Computed values

In the lab, unstrained YNi2Si2 (I4/mmm) shows a volume of 14.97 Å³/atom (diffraction). According to DFT-r2SCAN, YNi₂Si₂ (I4/mmm) (+1% equibiaxial strain in (110)) has a cell volume per atom of 15.0 Å^3/atom. At the DFT-r2SCAN level, Na₂UF₈ (I4/mmm) shows a cell volume per atom of 14.4 Å^3/atom. At the DFT-r2SCAN level, BaCu₄Ga₂ (I4/mcm) shows a cell volume per atom of 17.1 Å^3/atom. According to DFT-r2SCAN, Nb₃N₂ (P-31m) has a cell volume per atom of 12.4 Å^3/atom. According to Stillinger-Weber (force field), Hg₆ZnS₂Se₅ (R3m) has a cell volume per atom of 26.4 Å^3/atom. According to DFT-r2SCAN, Ta₅Fe₈Al₃Sb₂ (R3m) (spin-restricted) has a cell volume per atom of 14.2 Å^3/atom. According to DFT-r2SCAN, Sn₂TiPtS₄Te₄ (Cm) has a cell volume per atom of 26.8 Å^3/atom. According to DFT-r2SCAN, LuBiO₄ (P2/c) has a cell volume per atom of 12.6 Å^3/atom.